Simulation summary

Compound; Symmetry; Case; Method; Volume [Å³ per atom]; experimental value
CaNiSnN₂; C2/m; -; r²SCAN; 13.3; -
InBi; Immm; -; r2SCAN+rVV10; 29.3; InBi (P4/nmm): volume 29.88 Å³/atom (diffraction)
SrLaZn₃In; P3m1; -; r²SCAN; 25.6; -
C₂₀H₁₄Cl₂N₂; P1̄; -; r2SCAN+rVV10; 10.5; -
Ag2CdZrS4; I-42m; -1% biaxial strain in the (100) plane; GGA-PBEsol; 23.5; -
RbLaMnWO6; P21; -; r2SCAN+U; 13.3; -
NiPt8; I4/mmm; -; r²SCAN; 15.1; -
Bi2Ge3O9; P63/m; -; r²SCAN; 15.0; volume 14.86 Å³/atom (diffraction)
Zn₃₅OTe₂₇S₇; P1; -; HSEsol; 25.4; -
CsIn₂AcBr₆; R3; -; r2SCAN+rVV10; 39.7; -
VMo12Si23; P1; -; r²SCAN; 13.4; -
Na2Be4(B2O5)(BO3)2; P1; -; r2SCAN+D4; 9.5; -
Ca₄Ce₃PuN₈; R3̄m; -; r²SCAN; 15.6; -
LiAu5Zn2; Pbam; -; r²SCAN; 15.9; -
Fe₄Pd₄Ni₅; I4/m; -; EAM (force field); 12.5; -
CaYPd₄Si₂P₂; P4mm; uniaxial strain ε = +3% along [110]; SG4; 16.5; -
PtZn₈; I4/mmm; -; MACE-MPA-0 (machine-learned potential); 14.6; -
GaSnSbO₆; Cmmm; -; r²SCAN; 11.2; -
NbGe2; I4/mmm; +0.75% biaxial strain in the (001) plane; vdW-DF2; 18.4; -
HfGeF₆; Fm3̄m; -; r²SCAN; 19.1; -
1T-PdSe₂; -; 20 GPa; r2SCAN-L; 17.0; PdSe2 (Pbca) at ambient pressure: volume 21.20 Å³/atom (diffraction)
Na₄RaP₂; R3̄m; -; GGA-PBEsol; 25.7; -
NpMoO4; Cmmm; -; r2SCAN+U; 13.3; -
S; P3₂21; uniaxial strain ε = +1% along [0001]; HSE06+D3; 27.0; unstrained S (Fddd): volume 25.52 Å³/atom (diffraction)